Simulation summary

r²SCAN gives Al5La4Ca [P4/mmm, no. 123] a Ca-3d N(EF) per eV per Ca atom of 0.48, a La-5d N(EF) per eV per La atom of 0.67, a La-4f N(EF) per eV per La atom of 0.074 and an Al-3p N(EF) per eV per Al atom of 0.35.
r2SCANh gives CsRb2Hf3Ge3TaO16 [Cmc21, no. 36] a formation energy from the elements of -2.75 eV atom⁻¹.
r2SCAN with HSE06's opening predicts that amorphous SiO2/largely crystalline HfO2 with an oxide layer of 75% Tl and 25% Lu (remark: a learned potential made the glass) has a calculated band gap Eg of the slab of 3.907 eV.
r2SCAN + SOC predicts that ZnCa2Sb2 [Cmc21, no. 36] (remark: The undoped crystal's own electrons and holes change the coefficient by 10 μV/K or more up to 10¹⁸ per cm³ at 600 K and up to 10¹⁹ at 900 K, and the second set's often at heavier doping and lower temperature too. Those values, of which some even have their sign reversed, hang on the gap, and on giving electrons and holes the same relaxation time. r2SCAN usually makes a gap too narrow. HSE06 gives these bands a gap of 0.49 eV) has a thermopower S (undoped, T = 600 K) of -43 μV/K and a thermopower S (undoped, T = 900 K) of -43 μV/K.
r2SCAN with HSE06 band edges predicts that an interstitial Li atom in zinc-blende BP (growth conditions giving the lowest defect formation energy) has a formation energy in the +1 charge state with the Fermi level at the valence band maximum of 1.02 eV and a formation energy in the 0 charge state with the Fermi level at the valence band maximum of 2.93 eV.
r2SCAN+rVV10 predicts that non-crystalline Al19.4Ti17.2O63.4 (remark: a learned potential made the glass) has an optical dielectric constant of 4.05 and an ε_static of 16.3.
r2SCAN + SOC gives electrons in Na2UW2O10 [P-1] (remark: The electrons are so heavy that they may hop rather than move in bands, which the calculation assumes) a (S²σ/τ)_max at room temperature of 3.6 ×10¹⁰ W/(m K² s) and a (S²σ/τ)_max at T = 600 K of 2.3 ×10¹⁰ W/(m K² s).
r²SCAN predicts that ZrNpPbO6 [P-31c, no. 163] has an effective mass of holes in the a–b plane of 5.3 m_e and a hole mass parallel to the c-axis of 1.6 m_e.
r²SCAN gives PtCrV6 [Amm2, no. 38] an electron occupation of the 3d subshell per vanadium atom of 4.0, a barycentre of the filled part of the V 3d band referenced to the Fermi energy of -1.57 eV, an electron occupation of the 3d subshell per chromium atom of 5.2, a barycentre of the filled part of the Cr 3d band referenced to the Fermi energy of -1.82 eV, an electron occupation of the 5d subshell per platinum atom of 8.8 and a barycentre of the filled part of the Pt 5d band referenced to the Fermi energy of -4.72 eV.
r2SCAN+U gives NiGa2O4 [Imma] a bulk modulus K of 212 GPa.
r²SCAN predicts that Ga2Mg5 [C2/c, no. 15] has an electronic density of states at the Fermi level N(EF) of 0.28 per eV per atom.
r²SCAN predicts that the (001) surface of GaTi2V2Se8 [Imm2] (ending in 2 Se over 2 Se and 2 Ti, from the bulk band edges) has a surface ionization potential of 5.33 eV.
r2SCAN+rVV10 gives TiSi2(010) [Cmcm] covered by TiGe2(001) an interfacial work of separation of 3.16 J m-2, a minimum distance across the interface d_min of 2.52 Å and a contact potential of 0.267 eV.
r2SCAN+U gives KAlVF6 [Imma] a formation energy from the elements of -3.44 eV atom⁻¹.
M06 gives ordered GaP0.875Sb0.125 [I-42m, no. 121] a calculated lowest direct band-gap energy E_dir of 2.288 eV.
HSE predicts that AgThPO [P4/nmm, no. 129] has an ε_inf of 11.3, a refraction index of 3.36, a Δn of 0.473, a sub-gap reflectivity R of 0.293 and an electronic contribution to the polarizability of 12.9 Å³ per formula unit.
r2SCAN+rVV10 gives Cr3C(001) covered by HfSiS(001) an interfacial work of separation of 2.55 J m-2, a minimum distance across the interface d_min of 2.17 Å and a contact potential of 0.30 eV.
r2SCAN+rVV10 predicts that Ba4SbN4 [C2] has a mean atomic volume of 26.2 Å³ per atom.
HSE predicts that Al2NiIr2MnHf2 [P-4m2, no. 115] has a D(E) averaged from about 0.2 eV below to about 0.2 eV above EF of 0.257 states/eV per atom.
HSE predicts that Rh2MgLi2O6 [C2/m, no. 12] has a maximum absolute site-projected moment within Rh spheres of 0.61 μ_B and a maximum absolute site-projected moment within O spheres of 0.15 μ_B.
r2SCAN+U+rVV10 predicts that Co2K3Br8 [R-3m, no. 166] has a magnetization M of 0.00 μB per atom.
r2SCAN+rVV10 shifted to the HSE06 gap gives ordered SnTe0.25S0.75 [Pmn21, no. 31] a calculated optical absorption onset relative to Eg of 0.05 eV, a photon energy at which the direct absorption coefficient reaches 10 μm⁻¹ of 1.26 eV, an absorption coefficient at 589 nm from direct transitions of 53 per μm and an ideal solar cell efficiency for a 0.5 μm thick absorber with direct absorption only of 23.8 %.
r²SCAN gives Pd2Y3 [P4/mbm, no. 127] a Bader volume averaged over Y sites of 19.3 Å^3 and a Bader volume averaged over Pd sites of 31.3 Å^3.
Experiment gives Bi3TeO9B (P63) a volume of 13.97 Å³/atom (293 K, diffraction). MS2 predicts that Bi3TeO9B [P63, no. 173] has a mean atomic volume of 14.0 Å³ per atom.
r2SCAN+U predicts that Au3FeO6 [C2/m, no. 12] (calculated at 300 K) has a third-order force as a percentage of the second-order force for classical thermal displacements of 14, a percent 4-phonon contribution to τ⁻¹ of heat-carrying phonons of 7 and a percentage of lattice thermal conductivity from wave-like tunnelling of 1.
r2SCAN+rVV10 predicts that ZrNa2Sb2Se6 [C2/m, no. 12] has a mean atomic volume of 26.4 Å³ per atom.
r2SCAN+SOC gives Rh3ScB2 [P6/mmm, no. 191] a D(E) averaged from about 0.2 eV below to about 0.2 eV above EF of 0.394 states/eV per atom.
r²SCAN gives the Al–F complex (Al_Si–F_O) in zircon-type HfSiO4 a metastable (0/−) defect level above the top of the valence band of 6.08 eV.
r²SCAN gives a Cu substitutional on Zn in ZnRb3H5 [I4/mcm, no. 140] (1 in every 4 substituted) a lattice parameter a of 7.813 Å, a cell parameter along the c axis of 11.68 Å, an average distance from the dopant site to its 4 nearest neighbors of 1.611 Å and a volumetric strain based on volume per atom of 0.050 %.
r2SCAN+rVV10 gives ordered Cs0.5K1.5Se [Pmc21, no. 26] a zz component of the Cs electric-field-gradient tensor in its principal axis system of 6.27 ×10²¹ V/m², a η of the EFG at Cs of 0.09, a magnitude of CQ(Cs) of 0.520 MHz and a position of the highest-frequency peak in the cesium NQR spectrum of 0.111 MHz.
GGA-PBEsol predicts that the (100) surface of ZrTiSi2 [Pmn21] (7.4 Å film) has a calculated bandgap energy of 0.00 eV.
r²SCAN predicts that CaSO4 [P6422] (at 300 K) has a median group speed of heat-conducting phonon modes of 3.4 km s⁻¹.